We ran r2SCAN on CsK2Cl3 (P-3m1) and found that its V/N is 35 Å³/atom. We ran r2SCAN on Cu15Al4Sn (P4/mmm) and found that its V/N is 12 Å³/atom. We ran r2SCAN+D3(BJ) on CuInTe2 (Pm) and found that its V/N is 28 Å³/atom. Experimentally, CuInTe2 (I-42d) has a volume of 29.33 Å³/atom (diffraction). We ran r2SCAN on Fe8Co2Ge (C2/m) and found that its V/N is 12 Å³/atom. We ran r2SCAN on AgBaGeRh (P4/nmm) and found that its V/N is 25 Å³/atom. We ran PBEsol on RhCoInAl (F-43m) and found that its V/N is 14 Å³/atom. When CoGe2RuSi2 (R-3m) is calculated with SevenNet-l3i5 (machine-learned potential), the V/N is 15 Å³/atom. We ran r2SCANh on Cu3HgMnSbO6 (C2) and found that its V/N is 14 Å³/atom. We ran rev-vdW-DF2 on S2Te2VW (P-6m2) (↑↓↑↓ spin stacking of (0001) planes) and found that its V/N is 21 Å³/atom. When NaSnN (P63mc) is calculated with r2SCAN, the V/N is 17 Å³/atom. Experimentally, it has a volume of 17.44 Å³/atom (220 K, diffraction). We ran PBEsol on Cl6CrCsNa (P312) and found that its V/N is 32 Å³/atom. When Fe3Te3Tl (P21/m) is calculated with r2SCAN, the V/N is 24 Å³/atom. Measurements on Fe3Te3Tl (P63/m) find a volume of 22.84 Å³/atom (diffraction). When Mo5Ta2V (I4/mmm) is calculated with PET-MAD-S 1.6 (machine-learned potential), the V/N is 16 Å³/atom. When Ir3Nb2Pt3 (Fmmm) is calculated with HSE06, the V/N is 15 Å³/atom. When CNSn2Zr4 (P-3m1) is calculated with r2SCAN, the V/N is 18 Å³/atom. We ran PBEsol on CoGe2 (Cmce) (uniaxial strain ε = -2% along [100]) and found that its V/N is 14 Å³/atom. When BeHgS2 (Pmn21) is calculated with PBEsol, the V/N is 19 Å³/atom. We ran PBEsol on GeIr4Sc2Sn (P4/nmm) (2/2 superlattice) and found that its V/N is 16 Å³/atom. We ran r2SCAN on Cu4Y5Zr (P4/mmm) and found that its V/N is 22 Å³/atom. When Ag8SiGe3S12 (P1) is calculated with PBEsol, the V/N is 21 Å³/atom. When Al4Br6CO (R3m) is calculated with HSE06+D3(BJ), the V/N is 28 Å³/atom. When Co2Fe3 (C2/m) (-2.4% biaxial strain parallel to (001)) is calculated with N12, the V/N is 11 Å³/atom. We ran r2SCAN on Cu2PtSc (Pmmn) and found that its V/N is 15 Å³/atom. We ran PBEsol on Ni3In (P63/mmc) (at 16 GPa) and found that its V/N is 12 Å³/atom. We ran r2SCAN on La2Zr2O7 (Cmc21) and found that its V/N is 15 Å³/atom. When La2Zr2O7 (Fd-3m) is measured, the volume is 14.35 Å³/atom (diffraction). When Hf27P16 (Immm) is calculated with r2SCAN, the V/N is 18 Å³/atom. We ran PBEsol on Rb2V2Br3Cl3 (Pm) (remark: not the ground state; doubtful: two programs disagree under PBEsol) and found that its V/N is 28 Å³/atom. When cassiterite (O2Sn) is calculated with r2SCAN-L, the V/N is 12 Å³/atom. As measured, it has a volume of 11.92 Å³/atom (diffraction). When BGa3N3P (Cm) is calculated with r2SCAN, the V/N is 12 Å³/atom. When Cl9CrCu2K3 (C2/m) is calculated with r2SCAN+U, the V/N is 24 Å³/atom. We ran r2SCAN on CrLi3Np2Se6 (C2/m) and found that its V/N is 23 Å³/atom. When K (Im-3m) is calculated with r2SCAN+rVV10, the V/N is 75 Å³/atom. When it is measured, the volume is 75.62 Å³/atom (diffraction).